First-principles data

crystal & space group & case & functional & remark & result & measured \\
\hline
VMoPt2 & P4/mmm & - & DFT (r2SCAN) & - & η_Q(V) 0.00; η_Q(Mo) 0.00 & - \\
Mg2CuK3F9 & C2/m, No. 12 & - & DFT (r2SCAN) & - & b-axis hole mass m_h,b 4.5 m₀ & - \\
ZnMg4 & I4/m, No. 87 & - & DFT (r2SCAN) & - & unscreened intraband plasma energy 7.88 eV; smallest principal Drude plasma energy ħω_p 7.39 eV; lowest plasmon excitation energy 11.21 eV; plasmonic quality factor −ε_1/ε_2 at 633 nm 3.3; opaque-surface solar absorptance α_sol 10 %; visible light transmission (VLT) through a 10 nm film 21 % & - \\
BiGa3Ir4Sr & P4/nmm, No. 129 & - & DFT (r2SCAN) & the magnetic order is undecided & magnetic moment 0.05 μB/atom & - \\
bismuth antimonate & I4_1/amd, No. 141 & - & DFT (r2SCAN) & - & hole effective mass m_h* harmonically averaged over directions 0.715 m₀; Hill shear modulus 36.95 GPa; polycrystalline Young's modulus (Hill) 100.6 GPa; elastic stiffness coefficient c11 199.8 GPa; elastic stiffness coefficient c12 49.19 GPa & - \\
10H-zinc(II) sulfide & P6_3mc, No. 186 & (10-10) slab, Zn3S3-terminated, with Zn4S4 beneath & DFT (r2SCAN) & - & energy of occupied surface states above the valence band maximum 1.77 eV; average surface stress (f_xx + f_yy)/2 (positive in tension) -0.1 N/m & - \\
AlxGa1−xAs (x = 0.4375)/MgS heterojunction on GaAs(110) & - & - & HSE06 + spin-orbit coupling & this method failed a lab check: barrier for electrons & electron barrier from Al0.4375Ga0.5625As into MgS 0.045 eV & - \\
gallium monoxide & P4_12_12, No. 92 & (110) slab, O-terminated, with GaO beneath, from the bulk band edges & DFT (r2SCAN) & - & surface EA 2.02 eV & - \\
CaBa2SeO6 & Fm-3m, No. 225 & - & DFT (r2SCAN) & without LO-TO splitting & highest phonon wavenumber at q = 0 (without LO–TO splitting) 712 cm-1 & - \\
RuFe & P4/mmm, No. 123 & - & DFT (r2SCAN) & - & closest Fe–Ru contact distance 2.57 angstrom & - \\
manganese chromite & Fd-3m, No. 227 & - & r2SCAN+U & - & shear modulus G 70.8 GPa; Young modulus 189 GPa; Poisson's ratio 0.33; crystal density 4.91 g/cm³; bulk modulus 187 GPa; universal elastic anisotropy (A_U) 0.48 & density = 4.9 g/cm³ (spinel, X-ray density), bulk modulus = 212 GPa (powder, 300 K, synchrotron XRD in helium-loaded diamond-anvil cell) \\
CuSr2LiP2 & P-6m2, No. 187 & - & DFT (r2SCAN) & - & magnitude of the Sr quadrupole coupling constant 17.9 MHz; maximum strontium nuclear quadrupole resonance (NQR) frequency 2.98 MHz; EFG V_zz (Cu) 10.5 ×10²¹ V/m²; η_Q(Cu) 0.00; magnitude of the Cu quadrupole coupling constant 55.9 MHz; maximum copper nuclear quadrupole resonance (NQR) frequency 28.0 MHz & - \\
Sn2Au8Ge & C2/m, No. 12 & - & DFT (r2SCAN) & - & real part of the relative permittivity at 633 nm -19; imaginary permittivity ε″ at 633 nm 17 & - \\
C4H16Cl4FeN2 & P2_1/c, No. 14 & at 1 GPa & SevenNet-l3i5+D3(BJ) (machine-learned potential) & - & lowest optical phonon frequency at Γ (imaginary shown as negative) 42.78 cm-1 & - \\
Ge2AsTe4 & C2/m & (100) surface, ending in half a plane of As over 2 Te & r2SCAN+rVV10 & - & surface energy σ 0.25 J m⁻² & - \\
BiGeTeO6 & P-31c, No. 163 & - & DFT (r2SCAN) & - & EFG V_zz (Bi) -8.22 ×10²¹ V/m²; η_Q(Bi) 0.00; magnitude of the Bi quadrupole coupling constant 83.8 MHz; maximum bismuth nuclear quadrupole resonance (NQR) frequency 14.0 MHz; EFG V_zz (Ge) 1.39 ×10²¹ V/m²; η_Q(Ge) 0.00 & - \\